Simulation summary

When Hf₂TcIr (#123) is calculated with DFT-r2SCAN, the volume is 17 Å³ per atom.
When Ni₃Be₂Si₄ (#119) is calculated with DFT-r2SCAN, the volume is 12 Å³ per atom.
When Ra(N₃)₂ (#11) is calculated with DFT-r2SCAN, the volume is 17 Å³ per atom.
We ran rev-vdW-DF2 on MgIn₂Te₄ (#82) and found that its volume is 35 Å³ per atom.
When TiNbAl2 (P4/mmm) is calculated with DFT-r2SCAN, the volume is 16 Å³ per atom.
When CuIn₅Po₈ (#111) is calculated with r2SCAN+rVV10, the volume is 37 Å³ per atom.
When YFe₃ (#221) is calculated with DFT-r2SCAN, the volume is 16 Å³ per atom.
When Sc₂Pd₆H (#123) is calculated with DFT-r2SCAN, the volume is 14 Å³ per atom.
We ran DFT-r2SCAN on cubic Heusler LuPt₂In and found that its volume is 19 Å³ per atom.
We ran PET-OMAD-S (machine-learned potential) on BaSr (P4/mmm) and found that its volume is 56 Å³ per atom.
We ran DFT-r2SCAN on skutterudite CeRu₄Sb₁₂ and found that its volume is 24 Å³ per atom.
When Cs6Pd2Pt (Cmcm) is calculated with DFT-PBE, the volume is 43 Å³ per atom.
When CsBaAs (#62) is calculated with r2SCAN+rVV10, the volume is 40 Å³ per atom.
When ZrIn (P4/nmm) is calculated with rVV10, the volume is 24 Å³ per atom.
We ran DFT (LDA) on IrCuAs₂I₂ (#14) and found that its volume is 21 Å³ per atom.
We ran DFT-PBEsol on hcp Cd (pressure: 1 GPa) and found that its volume is 20 Å³ per atom. Measurements on Cd (P63/mmc) at ambient pressure find a volume of 21.59 Å³/atom (diffraction).